Computed values

compound; space group; case; theory; remark; result; lab value
Ca3Al2P4; C2/c; C on P's site, site 8f at 0.16 0.09 0.94; HSE; -; "(0/-1) acceptor level above the valence band 0.28 eV; (0/-1) acceptor level below the conduction band 1.65 eV"; -
Rb2LaNb2O7Cl; P4/mmm, #123; conduction electrons; r²SCAN + spin-orbit coupling; -; "thermopower S with 1e+18 carriers/cm³ at 900 K -608 μV/K; thermopower S with 1e+19 carriers/cm³ at 900 K -410 μV/K; thermopower S with 1e+20 carriers/cm³ at 900 K -214 μV/K; thermopower S with 1e+21 carriers/cm³ at 900 K -48 μV/K"; -
FeAl6; Cmcm; -; r²SCAN; -; "superconducting energy gap 0.13 meV; superconducting London penetration depth 73 nm; SC coherence length (ξ) 470 nm; electronic specific heat coefficient γ including electron-phonon enhancement 8.4 mJ/(K² mol of formula units); electronic density of states N(E_F) for both spin directions 0.35 per eV per atom; plasma frequency ω_p 3.3 eV"; -
NaLiS; P4/nmm; -; r²SCAN; -; "ab-plane effective electron mass 0.36 mₑ; m_e* along c 0.32 mₑ"; -
KBiSe2; R-3m, #166; -; r²SCAN+rVV10; -; calculated minimum direct band gap with spin-orbit coupling 1.22 eV; KBiSe2 (alloy, Fm-3m): band gap = 0.84 eV (diffuse reflectance)
KIn(CO3)2; R-3, #148; -; r²SCAN; -; "mean K on-site force constant 47 N/m; mean In on-site force constant 270 N/m; mean C on-site force constant 886 N/m; mean O on-site force constant 397 N/m"; -
monoclinic bismuth oxide; -; element: O, site: O2; the Bethe-Salpeter equation for an X-ray absorption spectrum (on r²SCAN's bands); at one of O's 3 sites; BSE-calculated cross-section σ at the first peak of the oxygen K-edge NEXAFS spectrum 2.00 Mb; -
LiLuCu2As2; P-3m1, #164; -; r²SCAN; -; density of states at the Fermi level 0.044 per eV per atom; -
Nb8Os; I4/mmm; -; r²SCAN; -; net magnetization 0.00 μB/atom; -
a-Ga17Te50S33; -; -; r²SCAN with HSE06's shift; a learned potential made the glass; index of refraction (n) for 1550 nm light 3.709; -
Si0.125Ge0.84375Sn0.03125/ZnSSe (81.25% Se) heterostructure, pseudomorphic on GaAs(110); -; -; HSE06 + spin-orbit coupling; -; "valence band lineup (Si0.125Ge0.84375Sn0.03125 measured from ZnS0.1875Se0.8125) 1.607 eV; calculated band gap E_g of Si0.125Ge0.84375Sn0.03125 0.779 eV; calculated band gap E_g of ZnS0.1875Se0.8125 2.358 eV"; -
CaSn2S3; I4/mmm, #139; -; r²SCAN; -; cell volume per atom 24.3 Å3/atom; -